We ran PBEsol on HSE06 bands + spin-orbit coupling on rocksalt CaS (+0.75% equibiaxial strain in (001)) and found that its orientation-averaged electron mobility at 300 K is 76.18 cm²/Vs, its mean electron mobility in the plane of strain at 300 K is 78.01 cm²/Vs and its electron mobility μ$_⊥$ (perpendicular to the strained plane, T = 300 K) is 72.51 cm²/Vs.
We ran PBEsol on HSE06 bands + spin-orbit coupling on rhombohedral ZnSiN$_2$ in R3m and found that its orientation-averaged electron mobility at 300 K is 757.0 cm²/Vs, its basal-plane electron mobility at 300 K is 889.0 cm²/Vs, its c-axis electron mobility at 300 K is 493.0 cm²/Vs, its mean electron mobility in the plane of strain at 300 K is 889.0 cm²/Vs, its electron mobility μ$_⊥$ (perpendicular to the strained plane, T = 300 K) is 493.0 cm²/Vs and its p-type carrier mobility at 300 K (orientational average) is 46.02 cm²/Vs.
When CdZnS2 in P-4m2 is calculated with PBEsol on HSE06 bands + spin-orbit coupling, the orientation-averaged electron mobility at 300 K is 403.8 cm²/Vs, the basal-plane electron mobility at 300 K is 405.2 cm²/Vs, the c-axis electron mobility at 300 K is 401.1 cm²/Vs, the p-type carrier mobility at 300 K (orientational average) is 44.87 cm²/Vs, the in-plane (ab) hole mobility at 300 K is 46.13 cm²/Vs and the hole mobility parallel to c at T = 300 K is 42.34 cm²/Vs.
When rhombohedral ordered Sc$_{0.5}$In$_{0.5}$N in R3m is calculated with PBEsol on HSE06 bands + spin-orbit coupling, the orientation-averaged electron mobility at 300 K is 761.9 cm²/Vs, the basal-plane electron mobility at 300 K is 825.8 cm²/Vs, the c-axis electron mobility at 300 K is 634.2 cm²/Vs, the p-type carrier mobility at 300 K (orientational average) is 25.81 cm²/Vs, the in-plane (ab) hole mobility at 300 K is 36.24 cm²/Vs and the hole mobility parallel to c at T = 300 K is 4.948 cm²/Vs.
We ran PBEsol on HSE06 bands + spin-orbit coupling on wurtzite AlN (-0.75% uniaxial deformation along [11$\bar{2}$0]) and found that its orientation-averaged electron mobility at 300 K is 805.5 cm²/Vs, its μ$_n$ (∥ stress, 300 K) is 914.9 cm²/Vs, its average μ$_e$ perpendicular to the stress direction at T = 300 K is 750.8 cm²/Vs, its p-type carrier mobility at 300 K (orientational average) is 64.18 cm²/Vs, its hole mobility along the stress direction at 300 K is 23.72 cm²/Vs and its mean hole mobility transverse to the applied stress at 300 K is 84.40 cm²/Vs. Measurements on unstrained AlN (P63mc) find an electron mobility of 426 cm²/(V s). Measurements on unstrained AlN (wurtzite, P63mc) find a hole mobility of 14 cm²/(V s) (300 K, intrinsic).
When tetragonal Sc$_2$AlN$_3$ in I4/mmm (+1.5% uniaxial deformation along [001]) is calculated with PBEsol on HSE06 bands + spin-orbit coupling, the orientation-averaged electron mobility at 300 K is 483.2 cm²/Vs, the μ$_n$ (∥ stress, 300 K) is 66.97 cm²/Vs, the average μ$_e$ perpendicular to the stress direction at T = 300 K is 691.3 cm²/Vs, the p-type carrier mobility at 300 K (orientational average) is 285.4 cm²/Vs, the hole mobility along the stress direction at 300 K is 166.3 cm²/Vs and the mean hole mobility transverse to the applied stress at 300 K is 345.0 cm²/Vs.
When LiBC in P63/mmc (-0.5% uniaxial strain along [1-100]) is calculated with PBEsol on HSE06 bands + spin-orbit coupling, the orientation-averaged electron mobility at 300 K is 445.4 cm²/Vs, the μ$_n$ (∥ stress, 300 K) is 367.4 cm²/Vs, the average μ$_e$ perpendicular to the stress direction at T = 300 K is 484.4 cm²/Vs, the p-type carrier mobility at 300 K (orientational average) is 114.5 cm²/Vs, the hole mobility along the stress direction at 300 K is 126.3 cm²/Vs and the mean hole mobility transverse to the applied stress at 300 K is 108.7 cm²/Vs.
We ran PBEsol on HSE06 bands + spin-orbit coupling on BN in F-43m (-0.5% biaxial strain in the (111) plane) and found that its orientation-averaged electron mobility at 300 K is 1231 cm²/Vs, its mean electron mobility in the plane of strain at 300 K is 1242 cm²/Vs, its electron mobility μ$_⊥$ (perpendicular to the strained plane, T = 300 K) is 1208 cm²/Vs, its p-type carrier mobility at 300 K (orientational average) is 382.6 cm²/Vs, its average hole mobility in the strained plane at 300 K is 441.7 cm²/Vs and its mobility of holes along the normal to the strained plane at T = 300 K is 264.6 cm²/Vs. In experiments on BN (cubic, F-43m), the hole mobility is 500 cm²/(V s) (5e+18 carriers per cm³, Hall mobility, p-type). In experiments on unstrained BN (cubic, F-43m), the electron mobility is 200 cm²/(V s) (300 K).
We ran PBEsol on HSE06 bands + spin-orbit coupling on cubic CsAu in Pm$\bar{3}$m (+1.2% equibiaxial strain in (110)) and found that its orientation-averaged electron mobility at 300 K is 156.2 cm²/Vs, its mean electron mobility in the plane of strain at 300 K is 156.2 cm²/Vs, its electron mobility μ$_⊥$ (perpendicular to the strained plane, T = 300 K) is 156.1 cm²/Vs, its p-type carrier mobility at 300 K (orientational average) is 335.7 cm²/Vs, its average hole mobility in the strained plane at 300 K is 330.1 cm²/Vs and its mobility of holes along the normal to the strained plane at T = 300 K is 346.8 cm²/Vs.
When alpha-alane (AlH$_3$) (P = 15 GPa) is calculated with PBEsol on HSE06 bands + spin-orbit coupling, the orientation-averaged electron mobility at 300 K is 399.1 cm²/Vs, the basal-plane electron mobility at 300 K is 196.1 cm²/Vs, the c-axis electron mobility at 300 K is 805.1 cm²/Vs, the p-type carrier mobility at 300 K (orientational average) is 192.5 cm²/Vs, the in-plane (ab) hole mobility at 300 K is 197.4 cm²/Vs and the hole mobility parallel to c at T = 300 K is 182.7 cm²/Vs.
When trigonal ordered Ga$_{0.5}$Al$_{0.5}$N in P3m1 (+1% equibiaxial strain in (11$\bar{2}$0)) is calculated with PBEsol on HSE06 bands + spin-orbit coupling, the orientation-averaged electron mobility at 300 K is 1131 cm²/Vs, the mean electron mobility in the plane of strain at 300 K is 1110 cm²/Vs, the electron mobility μ$_⊥$ (perpendicular to the strained plane, T = 300 K) is 1172 cm²/Vs, the p-type carrier mobility at 300 K (orientational average) is 73.62 cm²/Vs, the average hole mobility in the strained plane at 300 K is 30.06 cm²/Vs and the mobility of holes along the normal to the strained plane at T = 300 K is 160.7 cm²/Vs. When Ga0.5Al0.5N (alloy, P63mc) is measured, the electron mobility is 33.6 cm²/(V s) (film, doped, 1.4e+18 carriers per cm³, 295 K, Hall mobility, van der Pauw Hall effect). When Ga0.5Al0.5N (alloy, wurtzite, P63mc) is measured, the hole mobility is 2.7 cm²/(V s) (film, 2.2e+17 carriers per cm³, p-type, Mg-doped, on AlN/sapphire template).
When wurtzite InN in P6$_3$mc is calculated with PBEsol on HSE06 bands + spin-orbit coupling, the orientation-averaged electron mobility at 300 K is 4954 cm²/Vs, the basal-plane electron mobility at 300 K is 5181 cm²/Vs, the c-axis electron mobility at 300 K is 4500 cm²/Vs, the mean electron mobility in the plane of strain at 300 K is 5181 cm²/Vs, the electron mobility μ$_⊥$ (perpendicular to the strained plane, T = 300 K) is 4500 cm²/Vs and the p-type carrier mobility at 300 K (orientational average) is 51.95 cm²/Vs. Measurements on it find an electron mobility of 3100 cm²/(V s) (300 K), an electron mobility of 3200 cm²/(V s) (wurtzite), an electron mobility of 3100 cm²/(V s) (300 K, Hall mobility, relatively pure samples) and a hole mobility of 30 cm²/(V s) (wurtzite, 300 K).